## Cu2CdSiS4 [I-42m]
PBEsol results
onset of strong absorption (10 per μm): 2.371 eV
reflectance at 589 nm: 28.09 %
refractive index at 589 nm: 3.231
extinction coefficient at 589 nm: 0.268
refractive index at 193 nm: 2.260
extinction coefficient at 193 nm: 1.817

## tetragonal Cs₃AuCl₂ [I4/mmm]
MACE-MPA-0 (machine-learned potential) results
elastic constant C44: 2.93 GPa
Poisson's ratio (Hill average): 0.316
longitudinal speed of sound in a polycrystal: 2.059 km/s
transverse speed of sound in a polycrystal: 1.067 km/s
elastic Debye temperature: 99.84 K

## CuSc2Se4 [Fd-3m]
r2SCAN results
elastic constant (C11): 93.6 GPa
elastic constant (C12): 56.3 GPa
elastic constant (C44): 25.8 GPa

## FeO2 [P42nm], +0.8% uniaxial strain along [100]
MACE-MPA-0+D3(BJ) (machine-learned potential) results
volume: 10.4 Å³ per atom
experimental value: unstrained FeO2 (P1): volume 14.21 Å³/atom (diffraction)